DFT results

[r²SCAN+rVV10] CeGdO₂Br₂ (space group P4mm): magnetisation μ_0M = 0.57 T
[r²SCAN+rVV10 with HSE06 band edges] SrIn2Se4 (space group Fddd), N on Se's site, site 32h at 0.01 0.0 0.16: (0/1-) level relative to the valence band maximum = 0.87 eV, (0/1-) level's depth below the conduction band minimum = 1.68 eV
[r²SCAN+rVV10] C₁₂H₈Br₂CoN₄ (space group Pnnm): net magnetization = 0.11 μB/atom
[PBEsol+SOC] Mn₇Ge (space group Fm-3m): net magnetization = 2.85 μB/atom
[an estimate of the branch point (r²SCAN)] ordered Mg₀.₅Hg₀.₅Se (space group I-42d): branch-point energy relative to the valence band maximum = 1.35 eV
[the Boltzmann equation for a metal (on r²SCAN's electron-phonon coupling, with PBEsol's spin-orbit correction)] K₂WMo₂ReO₁₂ (space group R-3m): electron mean free path λ at 300 K (r2SCAN, with any SOC correction) = 9.7 nm, phonon contribution to the electrical resistivity at 300 K = 21.21 μΩ cm, electrical resistivity of a square nanowire 8 nm wide at 300 K (r2SCAN, with any SOC correction) = 40.6 μΩ cm, Drude relaxation time at 300 K (r2SCAN, with any spin-orbit correction) = 14.1 fs, ρ_max/ρ_min over directions (r2SCAN, SOC-corrected where applicable) = 1.35, ρ_ph(300 K) along the best-conducting direction (r2SCAN, SOC-corrected where applicable) = 19.36 μΩ cm
[r²SCAN+rVV10] Cs2S3 (space group Cmc21): elastic stiffness constant C11 = 23.6 GPa, elastic stiffness constant C12 = 15.2 GPa, elastic stiffness constant C13 = 10.3 GPa, elastic stiffness constant C22 = 24.0 GPa, elastic stiffness constant C23 = 11.1 GPa, elastic stiffness constant C33 = 20.1 GPa
[r²SCAN+rVV10 with HSE06 band edges] BaLaAuSeS₂ (space group Cmcm), Sr_Au: unpaired-electron count n_unp at a net charge of +1 = 0.00, unpaired-electron count n_unp at a net charge of 0 = 1, unpaired-electron count n_unp at a net charge of -1 = 0.00
[HSE06+D3] carbon dioxide (space group Pbcn), under an applied pressure of 1 GPa: maximum distance from C to its first-shell neighbors = 1.161 Å, volume change = -9.150 %
[r²SCAN with HSE06 band edges] yttrium oxytelluride (space group I4/mmm), O_Te, in the growth environment that most promotes this defect: midgap formation energy = 1.77 eV
[r²SCAN+rVV10 with HSE06 band edges] BiOI monolayer contacted by Y (0001) (remark: the sheet didn't stay whole; this method failed a lab check: a barrier's change between two contacts, against spectra): p-type barrier height = 2.77 eV
[r²SCAN+rVV10] LaAgIn₅(111) slab (space group P4/mmm): work function = 3.88 eV
[DFT (r2SCAN)] BaNb₂O₅ (space group Cmmm): formation energy from the elements = -3.00 eV atom⁻¹
[hybrid DFT (HSE06)] Bi₂S₆O₂₁ (space group P-1), Cuᵢ (remark: further charges may be stable): (2+/1+) level relative to the valence band maximum = 2.58 eV, (2+/1+) level's depth below the conduction band minimum = 3.44 eV, (1+/1-) level relative to the valence band maximum = 3.68 eV, (1+/1-) level's depth below the conduction band minimum = 2.34 eV
[hybrid DFT (HSE06)] Ba₂HoUO₆ (space group I4/m) (remark: 4f levels left out): computed direct band gap = 4.03 eV
[DFT (r2SCAN)] Ta₄GeB₂As (space group P-6m2): average QTAIM atomic volume of Ta = 13.4 Å3, average QTAIM atomic volume of Ge = 19.8 Å3, average QTAIM atomic volume of B = 12.4 Å3, average QTAIM atomic volume of As = 19.6 Å3
[DFT (r2SCAN)] Dy2Mo3Si4 (space group P21/c): elastic stiffness constant C46 = 3.1 GPa
[DFT (LDA)] ordered Ga₀.₄Al₀.₆N (space group R3m) (remark: doubtful: it includes the strain energy of another functional's geometry): formation energy from the elements = -1.54 eV atom⁻¹
[PET-OMat-S+D3(BJ) (machine-learned potential)] CTe2 (space group Pa-3): V/N = 33.7 Å3/atom
[r²SCAN+U] MnSn₂O₆ (space group P4₂/mnm): distance to the convex hull = 40 meV atom⁻¹, ρ = 6.43 g/cc, DFT+SOC formation energy = -1.883 eV atom⁻¹
[SevenNet-l3i5 (machine-learned potential)] PbCa₃O₄ (space group Pm-3m): formation energy from the elements = -2.39 eV atom⁻¹
[DFT (r2SCAN)] Zr₅Ge₃C (space group P6₃/mcm): ρ = 7.11 g/cc, formation energy with respect to competing phases = -13 meV atom⁻¹, cohesive energy E_c = 6.26 eV atom⁻¹, density of states at the Fermi level = 0.58 per eV per atom
[PET-OMAD-S (machine-learned potential)] In2Ga5P7 (space group R3m): lowest Γ-point phonon frequency excluding acoustic modes (imaginary reported as negative) = 34.19 cm^-1, lattice thermal conductivity at 300 K, averaged over x, y and z = 31.27 W/(m K), phonon thermal conductivity perpendicular to the c-axis at 300 K = 36.47 W/(m K), c-axis phonon thermal conductivity κ_ph at T = 300 K = 20.86 W/(m K), average lattice thermal conductivity of the isotopically pure crystal at 300 K = 32.49 W/(m K)
[DFT (r2SCAN)] π-gadolinium borate (space group C2/c): V/N = 11.3 Å3/atom; vs experiment: volume = 11.34 Å³/atom (293 K, diffraction)